| Crystal | Symmetry | Case | Functional | Result | experiment |
|---|---|---|---|---|---|
| monoclinic Hf₃GeO₈ | P2 | - | DD-r2SCANH with spin-orbit coupling | smallest vertical gap relative to the band gap Eg, both from DD-r2SCANH 0.22 eV | - |
| tetragonal Al₂CuCo | P4/mmm | (110) surface, film thickness 4.0 Å | MACE-MPA-0 (machine-learned potential) | surface energy 1.6 J/m2 | - |
| Cu2NiO4 | Fd-3m | double counting: fixed, kelvin: 600 | PBEsol+DMFT at 600 K with a fixed double counting, paramagnetic | gap in the paramagnetic DMFT spectral function 0.0 eV; DMFT mass renormalization 2.3; DMFT electronic specific heat coefficient per formula unit 60.4 mJ/(mol K²); largest persistent on-site moment along one axis in the paramagnetic DMFT solution 1.2 μ_B; largest single-axis instantaneous local moment from dynamical mean-field theory 1.70 μ_B | - |
| RbCu3O4 | Cmmm | - | r2SCAN+rVV10 | magnetization M 0.0 μB/atom | - |
| hexagonal Mo₃BaSb₃ | P6₃/m | - | r2SCAN | density ρ 7.04 g cm⁻³; decomposition energy ΔEd (compound minus competing phases) 28 meV per atom; cohesive energy per atom 4.16 eV atom⁻¹; density of states at the Fermi energy 0.68 per eV per atom | - |
| CaF2-type CoSi₂ | - | under 20 GPa | MACE-MPA-0 (machine-learned potential) | lowest ω_opt(Γ) (< 0 if imaginary) 367.9 cm^-1 | - |
| trigonal VTaC | P3m1 | - | PBEsol | lowest ω_opt(Γ) (< 0 if imaginary) 183.9 cm^-1; ab-plane electron-phonon resistivity at 300 K 26.66 μΩ·cm; phonon-limited resistivity along the c axis at 300 K 22.90 μΩ·cm; e-ph coupling constant 0.157; average distance an electron travels between collisions at 300 K 11.74 nm | - |
| rhombohedral TlLuS₂O₈ | R3̄ | - | r2SCAN+rVV10 | formation energy from the elements -2.1 eV atom⁻¹ | - |
| LiZnN | F-43m | -1.5% biaxial strain in the (111) plane | PBEsol | E_strain 3.780 meV per atom; average of the two in-plane principal stresses (tension taken as positive) -4.069 GPa | - |
| rhombohedral Dy₄Ba₃O₉ | R3 | - | r2SCAN | density ρ 7.36 g cm⁻³ | - |
| HfTa2Mo2Re | P4/mmm | - | PBE | magnetization M 0.0 μB/atom | - |
| triclinic MoCoCl₅ | P1̄ | - | r2SCAN+rVV10 | largest site-resolved magnetic moment 2.42 μ_B; μ0M 0.00 T | - |
| monoclinic CaLi₂SiO₄ | Cm | - | r2SCAN | ε∞ (r2SCAN) 2.84 | - |
| wurtzite AlAs | P63mc | (11-20) surface, 12.1 Å film | PBE0@PBE | E_vac − E_CBM 3.3 eV | AlAs (F-43m): surface electron affinity = 3.5 eV (300 K) |
| zinc-blende TaN | F-43m | - | PBE | volume per atom 13 A^3/atom | TaN (P6/mmm): volume = 11.31 Å³/atom (diffraction) |
| tetragonal CdNaP | P4/nmm | - | r2SCAN+rVV10 with independent particles and HSE06's gap, where absorption reaches 1 per μm | photon energy at which the absorption coefficient reaches 1 μm⁻¹ 1.02 eV | - |
| tetragonal ZnO | P4/nmm | (001) surface | band alignment in G0W0 (on r2SCAN's bands) | surface ionization energy (G0W0) 7.49 eV; E_vac − E_CBM (G0W0, most stable face) 4.98 eV | ZnO (P63mc): surface ionisation energy = 7.92 eV; ZnO (wurtzite, P63mc): surface electron affinity = 4.35 eV |
| monoclinic SnZrS₂Se₂ | Pm | freestanding sheet, 2L | PBE+D3(BJ) | cleavage energy 0.4 J/m2 | - |
| Fe3C-type Pt₃Si | - | - | r2SCAN | density ρ 17.16 g cm⁻³; cohesive energy per atom 5.96 eV atom⁻¹; density of states at the Fermi energy 0.23 per eV per atom | density = 17.19 g/cm³ (β, CFe3 type) |
| tetragonal HgZrSc | I4mm | - | PBE | density ρ 8.30 g cm⁻³; decomposition energy ΔEd (compound minus competing phases) 35 meV per atom; cohesive energy per atom 3.76 eV atom⁻¹; density of states at the Fermi energy 0.64 per eV per atom | - |
| NbMoBr6 | P-31m | - | r2SCAN+U+rVV10 | formation energy from the elements -0.9 eV atom⁻¹ | - |
| tetragonal Hg₄CuNi | P4/mmm | - | r2SCAN | shear modulus 30 GPa; elastic modulus (E) 79 GPa | - |
| monoclinic GaMnLiF₇ | C2 | - | r2SCAN+U | formation energy from the elements -2.9 eV atom⁻¹ | - |
| tetragonal InCsBr₂ | P4/mmm | - | vdW-DF-cx | density ρ 4.98 g cm⁻³ | - |